Simulation summary

| Formula | Space group | System | Functional | Remark | Result | experimental value |
|---|---|---|---|---|---|---|
| BSeF | R3m | - | r2SCAN+rVV10 | - | mean Bader charge (B) 1.42 e; mean Bader charge (Se) -0.55 e; mean Bader charge (F) -0.87 e | - |
| Al6Cu5 | No. 71 | - | rev-vdW-DF2 | doubtful: it includes the strain energy of another functional's geometry | formation energy -0.2 eV/atom | - |
| NbS2 | Cmcm | - | r2SCAN+rVV10 | - | mean Bader basin volume (Nb) 12.6 Å³; mean Bader basin volume (S) 23.1 Å³ | - |
| GaC4N2H4I3 | P-1 | - | r2SCAN+rVV10 | - | electron effective mass 8.60 m_e | - |
| CoMoO6Te | No. 18 | - | r2SCAN+U+rVV10 | - | volume 13 Å³/atom | volume 12.94 Å³/atom (150 K, diffraction) |
| BiICl4 | C2/c | - | r2SCAN+rVV10 | - | calculated least direct gap with spin-orbit coupling 1.96 eV | - |
| Hf3Rh2Zr | No. 123 | - | PBEsol | - | volume 18 Å³/atom | - |
| AsCa2F3 | No. 17 | - | r2SCAN | - | shear modulus 33 GPa; Young's modulus 84 GPa | - |
| O15Pb5Ti3Zr2 | No. 25 | oxygen monovacancy (VO), Wyckoff position 2h (0.5, 0.1, 0.89) | r2SCAN with HSE06 band edges | further charges may be stable | zero phonon line (hole capture at charge 0) 2.48 eV; mean phonon energy (hole capture at charge 0) 44 meV; emission width at 300 K (hole capture at charge 0) 0.56 eV | - |
| Ca13Nb3O36Si8 | No. 1 | - | r2SCAN | - | elastic constant (C44) 57.0 GPa; elastic constant (C55) 49.6 GPa; elastic constant (C66) 55.5 GPa; elastic constant (C14) 1.5 GPa; elastic constant (C15) -3.3 GPa; elastic constant (C16) -8.6 GPa | - |
| AsF7Zn | No. 74 | - | r2SCAN | - | electron Frohlich coupling 5.35; electron polaron binding 224 meV; electron polaron mass 3.5 m_e; hole Frohlich coupling 10.2; mean longitudinal polar phonon 39 meV | - |
| SrAu5 | F-43m | - | r2SCAN | - | unscreened plasma energy of free electrons 4.33 eV; plasmonic quality −ε1/ε2 at 633 nm 0.41; sunlight absorbed by an opaque piece 40 %; daylight through a 10 nm film 28 %; mean interband ε2 from 800 to 2500 nm 29 | - |
| m-O2Zr | - | scandium at the zirconium position next to chlorine at the oxygen position (ScZr–ClO) | PBE0 | the host may rearrange around Cl_O–Sc_Zr(+4) | transition level above valence band (+4/+2) 0.67 eV | - |
| AlGa4N5 | No. 36 | - | r2SCAN+rVV10 | - | volume 11 Å³/atom | - |
| KLiSeO3·2H2O | No. 1 | - | r2SCAN | - | electron mass (at 18° from a) 0.86 m_e; electron mass (at 19° from [1−10]) 1.4 m_e; electron mass (at 6° from the normal to the ab plane) 4.0 m_e | - |
| O2Sc4Si3Y2 | No. 139 | - | r2SCAN | - | bulk modulus 104 GPa | - |